First-principles data

Mn3Co2 (R-3m, #166); OFR2; maximum on-site magnetic moment 1.98 μ_B; μ_0M_s 0.00 T; Fermi-level spin polarization magnitude 0.00 %; ferromagnetic stabilization energy relative to the lowest competing magnetic order -64 meV per magnetic atom
Cs2CaU2O7 (I4/mmm, #139); r2SCAN+U; average partial charge on cesium by Bader partitioning 0.84 e; average partial charge on calcium by Bader partitioning 1.68 e; average partial charge on uranium by Bader partitioning 2.80 e; average partial charge on oxygen by Bader partitioning -1.28 e
CaZn (Pm-3m); BEEF-vdW (remark: without LO-TO splitting); ω_max(Γ) 151 1/cm
BaAg2SiS4 (I222); DD-r2SCANH with spin-orbit coupling; calculated band gap 2.43 eV; vs lab value: BaAg2SiS4 (I-42m): band gap = 2.32 eV (powder, diffuse reflectance)
BaMgPt2Ga2 (P-3m1, #164); DFT (r2SCAN); bare intraband plasma frequency ħω_p 5.38 eV; lowest principal unscreened plasma frequency 1.76 eV; lowest-energy plasmon 12.07 eV; negative of the ratio of the real to the imaginary part of the permittivity at 633 nm 0.23; absorptance averaged over the solar spectrum in the opaque limit 38 %; T_lum (film thickness 10 nm) 39 %
La2NiPt4Si3 (P-4m2, #115); DFT (r2SCAN); elastic stiffness C11 207 GPa; elastic stiffness C12 101 GPa; elastic stiffness C13 138 GPa; elastic stiffness C33 213 GPa; elastic stiffness C44 54.3 GPa; elastic stiffness C66 15.1 GPa
HgCdTe2 (P3m1), Te on Hg's site; DD-RSH-CAM (remark: further charges may be stable); (2+/1+) charge transition level above the VBM 0.17 eV; (2+/1+) charge transition level below the CBM 0.70 eV; (1+/0) charge transition level above the VBM 0.34 eV; (1+/0) charge transition level below the CBM 0.53 eV
Cs2HF (R-3m, #166); r2SCAN+rVV10; H NQCC (absolute value) 0.0009 MHz; highest zero-field quadrupole resonance frequency of the H nuclei 0.0007 MHz; Vzz at the F nucleus -0.029 ×10²¹ V/m²; fluorine electric field gradient (EFG) asymmetry parameter 0.00